{"formula": "Bi₄O₇", "sg": "P-1, triclinic", "case": "absolute temperature 300 K", "xc": "r²SCAN", "cubic-to-harmonic force ratio in percent at classical thermal displacements": 16, "percent of heat-carrying phonon scattering due to four-phonon processes": 27, "tunnelling contribution as a percentage of thermal conductivity": 46}
{"formula": "Ca₂O₇V₂", "sg": "P-1, triclinic", "xc": "r2SCAN shifted to the HSE06 gap", "static refractive index n(0)": 1.99, "electronic dielectric constant": 3.98, "589 nm refractive index": 2.05, "long-wavelength birefringence": 0.089, "double refraction for 589 nm light": 0.099, "Abbe no.": 27}
{"formula": "IrLiSnZr", "sg": "P-43m, cubic", "xc": "GGA-PBEsol", "DOS near E_F (about ±0.4 eV) [states/eV per atom]": 0.504, "energy relative to the F-43m ordering [meV/atom]": 284.1}
{"formula": "AgCaP", "sg": "P-62m, hexagonal", "case": "(10-10) facet, outermost layer half a layer of AgCaP, subsurface Ag", "xc": "r²SCAN", "E_vac − E_F [eV]": 3.3}
{"formula": "TiNiRhPt", "sg": "Pmmm", "xc": "r²SCAN", "cell volume per atom [Å^3/atom]": 14}
{"formula": "BeKO₄P", "sg": "Pna2₁, orthorhombic", "case": "hole-type charge carriers", "xc": "HSE06+SOC", "thermoelectric power (TEP) at 300 K with doping of 1e+18 per cubic centimetre [μV K⁻¹]": 665, "thermoelectric power (TEP) at 300 K with doping of 1e+19 per cubic centimetre [μV K⁻¹]": 467, "thermoelectric power (TEP) at 300 K with doping of 1e+20 per cubic centimetre [μV K⁻¹]": 273, "thermoelectric power (TEP) at 300 K with doping of 1e+21 per cubic centimetre [μV K⁻¹]": 104}
{"formula": "α-BeO", "xc": "r²SCAN", "C11 [GPa]": 463, "C12 [GPa]": 126, "C13 [GPa]": 87.9, "C33 [GPa]": 502, "C44 [GPa]": 149, "expt.": "C11 460.6 GPa (single crystal, 300 K), C12 126.5 GPa (wurtzite, single crystal, 298 K, adiabatic), C13 82 GPa (from X-ray data), C33 491.6 GPa (single crystal, 300 K), C44 147.7 GPa (bromellite, single crystal)"}
{"formula": "Ca2MnRuO6", "sg": "P21/c", "xc": "HSE", "largest unsigned sphere-projected magnetic moment among manganese sites [μ_B]": 3.24, "largest unsigned sphere-projected magnetic moment among ruthenium sites [μ_B]": 1.53, "largest unsigned sphere-projected magnetic moment among oxygen sites [μ_B]": 0.11}
{"formula": "ordered Ge₀.₈₇₅Si₀.₁₂₅O₂", "sg": "Immm, orthorhombic", "case": "temperature: 300, mass of: Si, mass: 72.6", "xc": "Boltzmann equation in r2SCAN, with Si's mass set to 72.6", "average lattice thermal conductivity at 300 K (BTE, r2SCAN) with the atomic mass of one element changed [W/m-K]": 36.22, "largest eigenvalue of κ_lat (r2SCAN, phonon BTE, T = 300 K, one element's mass altered) [W/m-K]": 45.43, "κ_lat along the lowest-conductivity axis (T = 300 K, BTE, r²SCAN, mass of one atomic species changed) [W/m-K]": 30.97, "κ_lat anisotropy ratio (max/min) at 300 K from the r2SCAN phonon BTE with mass substitution on a single element": 1.47, "mean phonon thermal conductivity of the isotopically pure crystal at 300 K from the Boltzmann transport equation in r2SCAN, with the mass of one element altered [W/m-K]": 37.75, "mean fractional linewidth ⟨Γ/ω⟩ at T = 300 K from the phonon BTE (r2SCAN, one element assigned a different mass) [%]": 0.86}
{"formula": "LiRuIn2", "sg": "Fm-3m", "case": "(100) surface, ending in half a plane of In over LiRu", "xc": "r²SCAN", "out-of-plane displacement of outer indium atoms (positive away from the slab centre) [Å]": -0.26}
{"formula": "Cl₈CsRb₂W", "sg": "P-1, triclinic", "xc": "r2SCAN+U+rVV10", "m_e* (DOS) [m0]": 4.9, "N_c at 300 K [cm⁻³]": 2.8e+20, "energy of the next same-spin conduction band above the lowest conduction band [eV]": 0.02, "effective mass (holes) [m0]": 6.3, "hole DOS mass m_dh [m0]": 9.8, "valence band effective density of states N_v at 300 K [cm⁻³]": 7.7e+20}
{"formula": "Cr₃Ge", "sg": "Fm-3m, cubic", "case": "under biaxial strain of -0.5% in the (111) plane", "xc": "GGA-PBEsol", "DOS near E_F (about ±0.2 eV) [states/eV per atom]": 0.877, "average band velocity magnitude at E_F [10⁵ m/s]": 2.288, "electron spin polarization in an energy window around E_F [%]": -29.62, "largest atomic spin magnetic moment [μ_B]": 1.275, "magnetocrystalline anisotropy energy (positive for an easy axis) [meV/atom]": 0.000, "MAE density (easy axis if positive) [MJ/m³]": -0.003}
{"formula": "NiIr2Cu5", "sg": "Pmmm", "xc": "PET-OMat-S (machine-learned potential)", "bulk elastic modulus [GPa]": 191}
{"formula": "B₅Ir₃W₂", "sg": "Imm2, orthorhombic", "xc": "r²SCAN", "bare conduction-electron plasma energy E_p [eV]": 4.16, "lowest bare plasma energy over all polarisations [eV]": 3.43, "solar absorptivity of the opaque material [%]": 44, "visible light transmittance of a 10 nm film [%]": 20, "spectral width of the indefinite-permittivity range [eV]": 0.00, "mean interband ε″ (800–2500 nm)": 33}
{"formula": "FrZnVP6O18", "sg": "P1", "xc": "r2SCAN+U shifted to the HSE06 gap", "static refractive index n(0)": 1.56, "electronic dielectric constant": 2.44, "589 nm refractive index": 1.57, "long-wavelength birefringence": 0.029, "double refraction for 589 nm light": 0.031, "Abbe no.": 66}
{"formula": "Bi₃ClO₄", "sg": "C2/c, monoclinic", "case": "negative charge carriers (e⁻)", "xc": "HSE06+SOC", "thermoelectric power (TEP) at 300 K with doping of 1e+18 per cubic centimetre [μV K⁻¹]": -410, "thermoelectric power (TEP) at 300 K with doping of 1e+19 per cubic centimetre [μV K⁻¹]": -226, "thermoelectric power (TEP) at 300 K with doping of 1e+20 per cubic centimetre [μV K⁻¹]": -97}